Simulation summary

Calculations on ZnTiF6 [Fm-3m] (at 12 GPa) with G0W0+BSE yield a lowest direct exciton binding energy of 2.163 eV, an energy of the first bright exciton of 6.628 eV and a n at 589 nm including e–h interaction of 1.537.
With DFT (r2SCAN), we obtain for V$_4$W$_3$ [#139] (remark: metallic, and in good metals electrons carry most of the heat) a K/μ of 5.24, a v$_l$ of 4.94 km s⁻¹, a shear-wave speed c$_s$ of 1.93 km s⁻¹, an average sound velocity of 2.19 km s⁻¹, a characteristic Debye temperature Θ of 268 K and a κ$_L$,min of 0.83 W/(m K).
With DFT (PBEsol), we obtain for Nb2IrSi2 [C2/m] an average DOS within approximately ±0.4 eV of the Fermi level of 0.475 states/eV per atom.
Calculations on triclinic C14H28CoNa2O20 [P-1, triclinic] with r2SCAN+U+rVV10 yield an elastic tensor component C$_{45}$ of 4.5 GPa, an elastic tensor component C$_{46}$ of -1.4 GPa and an elastic tensor component C$_{56}$ of -0.5 GPa.
Calculations on manganese germanium diarsenide [#122] with r2SCAN0 yield an atomic volume of 23.7 A^3/atom.
With DFT (r2SCAN), we obtain for MnP-type tungsten phosphide (-1% uniaxial strain along [100]) an atomic volume of 14.5 A^3/atom. When unstrained WP (Pnma) is measured, the volume is 14.39 Å³/atom (diffraction).
Calculations on Bi$_4$MnSe$_7$ [#12] with r2SCAN+rVV10 yield an E_above_hull of 11 meV/atom, a cohesive energy of the solid of 3.22 eV atom⁻¹, a mass density of 7.28 g/cm³ and a formation energy with SOC of -0.422 eV atom⁻¹.
Calculations on CoPtGa$_2$ [#123] with DFT (r2SCAN) yield a n(Ga 4p) per atom summed over filled states of 2.3 and a centre of gravity of the occupied Ga 4p states with respect to the Fermi energy of -4.98 eV.
Calculations on ordered TiGe$_{0.5}$Si$_{1.5}$ [#20] (at 300 K) with DFT (r2SCAN) (remark: metallic, and in good metals electrons carry most of the heat; the lattice part leaves out scattering by electrons, so may be too high) yield a Wiedemann–Franz electronic thermal conductivity at 300 K of 58 W/(m K), a lattice thermal conductivity of 11 W/(m K), a lattice thermal conductivity without isotope scattering of 12 W/(m K), a lattice thermal conductivity κ$_L$ for 100 nm grains of 6.2 W/(m K), a thermal diffusivity of the lattice of 4.5 mm²/s, a volumetric heat capacity at constant volume of 2.52 MJ/(m³ K) and a specific-heat-weighted anharmonic phonon linewidth in percent of frequency of 0.58.
Calculations on ScAl$_3$N$_4$(010) (Cm) on TiAl(101) (P4/mmm) with r2SCAN+rVV10 (remark: this method missed its lab check) yield an electronic contribution to the film's out-of-plane dielectric constant of 4.81.
Calculations on MgV$_6$O$_{15}$ [#1] with r2SCAN+U yield an elastic tensor component C$_{24}$ of -8.6 GPa, an elastic tensor component C$_{25}$ of 3.4 GPa, an elastic tensor component C$_{26}$ of 5.4 GPa, an elastic tensor component C$_{34}$ of -11.5 GPa, an elastic tensor component C$_{35}$ of 6.4 GPa and an elastic tensor component C$_{36}$ of -2.5 GPa.
Calculations on the TiN/BP(001) interface with r2SCAN with HSE06 band edges (remark: this method failed a lab check: a barrier's change between two contacts on one III–V crystal; this method failed a lab check: a barrier's change between two nitrides or other such compounds on Si or Ge) yield a Schottky barrier Φ$_n$ of 1.04 eV and a Schottky barrier Φ$_p$ of 0.904 eV.